Calculated properties

In2SbAs [I-42d] | HSE06+D3 | calculated E$_{gap}$: 0.54 eV [experiment: InAs0.50Sb0.50 (alloy, zinc blende, F-43m): band gap = 0.11 eV (film, 5 K, magneto-infrared transmission)]
delta′-NbN [P63/mmc], at 4 GPa | DFT-PBEsol | bulk resistivity at room temperature: 13.9 uOhm cm [experiment: NbN (cubic, Fm-3m) at ambient pressure: resistivity = 58 μΩ cm]